Simulation summary

With r2SCAN, we obtain for CaMg2Pd3 (P4/mmm) a volume-normalised absorption cross-section of a small spherical particle in water over 400–700 nm of 33 μm²/μm³ and a volume-normalised absorption cross-section of a small spherical particle in water over 700–1350 nm of 3.9 μm²/μm³.
With r2SCAN, we obtain for La2Cd17 (R-3m) a total magnetic moment per atom of 0.0 μB per atom.
Calculations on Y5Ge3(10-10)/AlF3(11-20) with r2SCAN+rVV10 (remark: this method failed a lab check: work of separation) yield an ideal work of separation (W_sep) of 1.44 J/m^2.
Calculations on WSe2 monolayer on a PtTe2 electrode with r2SCAN+rVV10 yield an unrelaxed interfacial cleavage energy of 0.282 J/m^2, an interface distance d of 3.552 angstrom, a contact work function of 4.413 eV and a change in vacuum level upon adsorption of the 2D material of -0.044 eV.
With r2SCAN, we obtain for YPd7Zn5 (Imm2) a volume-normalised absorption cross-section of a small spherical particle in water over 400–700 nm of 18 μm²/μm³ and a volume-normalised absorption cross-section of a small spherical particle in water over 700–1350 nm of 5.0 μm²/μm³.
Calculations on the Mössbauer hyperfine parameters of 119Sn in Ti3Zn2Sn (Cmmm) with r2SCAN yield a δIS (Sn, rel. to CaSnO3 or SnO2) of 1.61 mm/s, a ΔEQ(Sn) of 1.09 mm/s, a main component Vzz of the EFG tensor at Sn of -13.0 ×10²¹ V/m² and a ηQ(Sn) of 0.26.
Calculations on AlB2-type MnB2 (P6/mmm) with r2SCAN+D4 yield a local spin moment on Mn of 2.85 μB. Experimentally, it has an ordered moment of 2.6 μB (powder, for Mn, neutron diffraction).
With r2SCAN, we obtain for Li2ThGeSe4 (P2/m) a Se 4p orbital occupancy per atom of 4.7 and a selenium 4p band centre (filled states only, valence band top at zero) of -2.45 eV.
Calculations on NiFeTeO6 (P42nm) (300 K) with r2SCAN+U yield a cubic-to-harmonic force ratio in percent at classical thermal displacements of 15, a percentage contribution of four-phonon processes to the scattering of heat-carrying phonons of 3 and a 100 × κC/(κP + κC) of 3.
Calculations on Ti5CuGa3 (P63/mcm) with r2SCAN yield a Curie-Weiss temperature θCW of 136 K.
With r2SCAN, we obtain for Na2Dy2B2TeO10 (P21/c) (600 K) a κL along a of 1.5 W/mK, a κph ∥ b of 1.9 W/mK and a κ_lat (c axis) of 2.2 W/mK.
Calculations on SrBiS2F (P4/nmm) with HSE06 yield a calculated smallest direct gap of 1.22 eV. As measured, SrBiS2F (P4/nmm) has an optical gap of 1.07 eV (at an unstated temperature, by optical absorption, on a powder).
Calculations on MgMnV4O12 (C2) with r2SCAN+U yield an effective electron mass at 10° to the c direction of 3.6 m_0, an effective electron mass at 10° to the a* axis of 14 m_0 and an effective mass of electrons along the crystallographic b axis of 15 m_0.
Calculations on Zr2NiGa3 (R-3m) with PBEsol+DMFT yield a largest long-lived d-shell local moment in the paramagnetic state of 0.130 μB, a max. d-shell μ_inst of 1.032 μB and a QP mass enhancement of 1.108.
Calculations on Pb2Zn3S2Se3 (R3m) with HSE06 yield a formation enthalpy of -0.7 eV atom⁻¹.
Calculations on the H_i–V_N complex in hexagonal GaN with HSE06 (remark: shallow levels aren't counted) yield a most negative thermodynamically stable charge state of 0 e.